First-principles data

According to r²SCAN+rVV10 with HSE06 band edges, P63/mmc NiSb(0001) on P-3m1 MgBr2(0001) (remark: this method failed a lab check: a barrier's change between two metals on one substrate) has an n-type SBH of 0.347 eV and a p-type SBH of 5.11 eV.

At the r²SCAN+rVV10 with HSE06 band edges level, the cubic PrB6 (111)/cubic KMnF3 (111) interface (remark: this method failed a lab check: a barrier's change between two metals on one substrate; 4f levels left out) shows an n-type SBH of 3.12 eV and a p-type SBH of 1.95 eV.

According to DFT (r2SCAN), MgPdZn2Ga (Cmcm, orthorhombic) has a spectral width of the hyperbolic regime of 0.00 eV and an interband ε2 averaged over 800–2500 nm of 35.

At the r²SCAN with HSE06 band edges level, the point defect Ru_{Al} in sapphire (Al2O3) (remark: further charges may be stable) shows a photoluminescence linewidth at 300 K for recombination of a valence-band hole with the defect in charge state -1 of 0.77 eV.

At the DFT (r2SCAN) level, Zn3Ga2O6 (R3m, rhombohedral) shows a lattice contribution to the thermal conductivity along a at 300 K (Boltzmann transport, r2SCAN functional) of 11.01 W m-1 K-1, a component of the lattice thermal conductivity tensor along b at 300 K (DFT-r2SCAN, BTE) of 11.01 W m-1 K-1, a c-axis lattice thermal conductivity at 300 K from the Boltzmann transport equation with r2SCAN of 9.31 W m-1 K-1, a phonon MFP at 50% of cumulative κL at 300 K from the Boltzmann transport equation with r2SCAN of 27.1 nm, a κL (avg., isotopically pure, 300 K, r2SCAN-BTE) of 10.70 W m-1 K-1 and a Γ_4ph/Γ_total of heat-carrying phonons at 300 K (r2SCAN, BTE) of 8.0 %.

At the hybrid DFT (HSE06) level, Ba2Sn(OH)8 (P21/c) shows a calculated Eg of 5.6 eV.

According to OFR2, CaMgNiGa2 (P4/mmm, tetragonal) (at 1.5 GPa) has an average volume per atom of 19 Å³ per atom.

At the DFT (r2SCAN) level, orthorhombic-I HfO2 (+2% uniaxial strain along [100]) shows an average volume per atom of 11 Å³ per atom. As measured, unstrained HfO2 (Pbca) has a volume of 11.04 Å³/atom (diffraction).

At the r²SCAN+rVV10 level, GaTe (R3m) (at 600 K) shows a lattice thermal conductivity along the a axis of 7.5 W m-1 K-1, a lattice thermal conductivity along [010] of 7.5 W m-1 K-1 and a lattice thermal conductivity along the c axis of 0.72 W m-1 K-1.

According to DFT (r2SCAN), CrNiSi (Pnma, orthorhombic) has a mean net atomic charge of Cr from Bader analysis of 0.85 e, a mean net atomic charge of Ni from Bader analysis of -0.71 e and a mean net atomic charge of Si from Bader analysis of -0.14 e.

At the hybrid DFT (HSE06) level, Ba3InNb2O9 (P-3m1, trigonal) shows a magnitude of the largest Nb magnetic moment within atomic spheres of 0.23 μ_B.

According to hybrid DFT (HSE06), HgInSb (C2/m, monoclinic) (on the lattice of HgBiSb) has a calculated Eg of 0.0 eV.

According to DFT (r2SCAN), Cu4AgZn5 (P4/mmm) has an average volume per atom of 13 Å³ per atom.

According to r²SCAN+rVV10, C12H12Cl4CuN2 (P-1, triclinic) has an electron effective mass of 8.60 m_0.

At the r²SCAN+rVV10 level, SrCa2Bi2 (P-3m1) (at 600 K) shows an a-axis lattice thermal conductivity of a single 100 nm grain of 0.89 W m-1 K-1, a b-axis lattice thermal conductivity of a single 100 nm grain of 0.89 W m-1 K-1 and a lattice thermal conductivity along the c axis within a single 100 nm grain of 0.94 W m-1 K-1.

At the r²SCAN+rVV10 shifted to the HSE06 gap level, C6I2F4 (P21/c, monoclinic) shows a photon energy hν at the 1 per micron onset of direct absorption of 4.27 eV, a calculated offset of the absorption onset above the band gap of 0.24 eV, a photon energy hν at the 10 per micron onset of direct absorption of 4.68 eV, an α_dir(589 nm) of 0.00 per μm and an ideal solar conversion efficiency of a 0.5 micron thick PV cell without phonon-assisted absorption of 0.0 %.

According to r²SCAN+rVV10 with HSE06 band edges, the cubic CoGa (110)/cubic CaS (100) interface (remark: this method failed a lab check: a barrier's change between two metals on one substrate) has an n-type SBH of 0.744 eV and a p-type SBH of 2.65 eV.

According to DFT (r2SCAN), Mg3InGaO6 (R3m, rhombohedral) has an electron effective mass of 0.33 m_0.

At the PET-OMat-S (machine-learned potential) level, Rb2SnPbAsBi (P3m1) (P3m1 order with 50% unlike pairs) shows an average volume per atom of 40 Å³ per atom.

At the DFT (r2SCAN) level, Sc4Ir2Au (R-3m, rhombohedral) shows a N(EF) with SOC of 0.41 per eV per atom.

At the r²SCAN+rVV10 level, C14H12Cl2Cu2N6 (C2/c, monoclinic) shows an electron effective mass of 4.20 m_0.

At the r²SCAN+D3(BJ)-ATM level, ordered MgZr0.5Ti0.5O3 (C2/m, monoclinic) shows a lowest q = 0 optical phonon frequency ν_opt (minus sign if imaginary) of -140.8 cm^-1, a one-third of the trace of the high-frequency dielectric tensor of 4.785 and a long-wavelength index of refraction (isotropic average) of 2.188.

According to r²SCAN+rVV10, Sr3Bi2 (R-3, rhombohedral) (at 300 K) (remark: metallic, and in good metals electrons carry most of the heat; the lattice part leaves out scattering by electrons, so may be too high) has an a-axis lattice thermal conductivity of a single 100 nm grain of 0.72 W m-1 K-1, a b-axis lattice thermal conductivity of a single 100 nm grain of 0.72 W m-1 K-1 and a lattice thermal conductivity along the c axis within a single 100 nm grain of 0.68 W m-1 K-1.

According to HISS, Cu2CoCrO4 (C2/m, monoclinic) has an average volume per atom of 10 Å³ per atom.